According to r2SCAN meta-GGA, PdP<sub>2</sub>S<sub>6</sub> (space group C2) has a non-SOC r2SCAN band gap of 0.71 eV.
At the r2SCAN shifted to the HSE06 gap level, BiGdO<sub>3</sub> (space group R-3) shows an ordinary-ray index of refraction at a wavelength of 589 nm of 2.29 and a refractive index n in the crystallographic c direction at λ = 589 nm of 2.25.
According to HSE06 hybrid DFT, Nb<sub>3</sub>Zr (space group Fm-3m) has a computed bandgap of 0.00 eV. Experiment gives Zr0.25Nb0.75 (alloy) a band gap of 0 eV (metallic, no gap).
At the r2SCAN meta-GGA level, Fe4Ir (space group I4/m) shows a density of states at the Fermi energy including spin-orbit interaction of 0.47 per eV per atom and a SOC-corrected cohesive energy of 5.10 eV/atom.
At the HSE06 hybrid DFT level, FeReF6 (space group C2/m) shows a computed minimum vertical gap between the valence and conduction bands of 3.98 eV.
At the r2SCAN meta-GGA level, PdSr<sub>3</sub>P<sub>4</sub> (space group Immm) shows an electronic density of states near the Fermi level (within about 0.4 eV) of 0.258 states/eV per atom.
According to DFT-LDA, CaRbCsCl<sub>4</sub> (space group I4mm) has an E<sub>f</sub> of -2.41 eV/atom.
According to r2SCAN+U, ZrCeF<sub>7</sub> (space group P2<sub>1</sub>) has a compression modulus of 46 GPa.
At the r2SCAN meta-GGA level, Sn<sub>2</sub>AgSc (space group P4/mmm) shows an atomic volume of 21.6 Å^3/atom.
At the r2SCAN+rVV10 level, C<sub>13</sub>H<sub>14</sub>N<sub>4</sub>O<sub>4</sub> (space group P-1) shows a splitting of the top two valence bands of 0.25 eV.
According to r2SCAN meta-GGA, ZnCuAuRh (space group Pmmm) has an atomic volume of 13.9 Å^3/atom.
According to r2SCAN meta-GGA, ordered Sc<sub>3</sub>SiSe<sub>0.5</sub>S<sub>1.5</sub> (space group C2/m) has an electronic density of states at the Fermi level N(E<sub>F</sub>) of 0.30 per eV per atom.
At the r2SCAN meta-GGA level, WYN<sub>2</sub> (space group C2/m) shows a compression modulus of 260 GPa.
According to r2SCAN+rVV10 with HSE06 band edges, a cubic CdS(110)/cubic BaSnO<sub>3</sub>(110) stack has a band offset VBM(CdS) − VBM(BaSnO<sub>3</sub>) of 1.30 eV and a band offset CBM(CdS) − CBM(BaSnO<sub>3</sub>) of 0.83 eV.
At the r2SCANh level, HgIn2Se4 (space group I-4) (on the r2SCAN+rVV10 structure) shows a computed bandgap of 1.52 eV. As measured, it has a band gap of 1.45 eV.
At the r2SCAN meta-GGA level, Au<sub>4</sub>Th<sub>3</sub>Si<sub>4</sub> (space group Immm) shows a calculated density of 11.60 g/cc, an energy relative to competing phases of -27 meV/atom, a cohesive energy (E<sub>coh</sub>) of 5.30 eV/atom and a density of states at the Fermi level of 0.34 per eV per atom.